r²SCAN gives HfMnGe (space group Pnma, #62) a cell volume per atom of 16.5 Å³/atom.
r²SCAN+rVV10 gives Hg2GeSe (space group Pmn21, #31) a cell volume per atom of 24.9 Å³/atom.
GGA-PBEsol gives SiSn (space group P-3m1, #164) (-1% uniaxial strain along [11-20]) a cell volume per atom of 26.7 Å³/atom.
r²SCAN gives trigonal Cr5S6 a cell volume per atom of 16.6 Å³/atom. Experiment gives it a volume of 16.21 Å³/atom (diffraction).
r²SCAN+U predicts that TiVO4 (space group Pmn21, #31) has a cell volume per atom of 11.3 Å³/atom.
r²SCAN predicts that Cu9S5 (space group R-3m) has a cell volume per atom of 14.7 Å³/atom. In the lab, it shows a volume of 15.33 Å³/atom (diffraction).
r²SCAN gives TaAs (space group I41md, #109) a cell volume per atom of 17.3 Å³/atom.
HSE predicts that SrY4GeTe5 (space group C2/m, #12) has a cell volume per atom of 32.9 Å³/atom.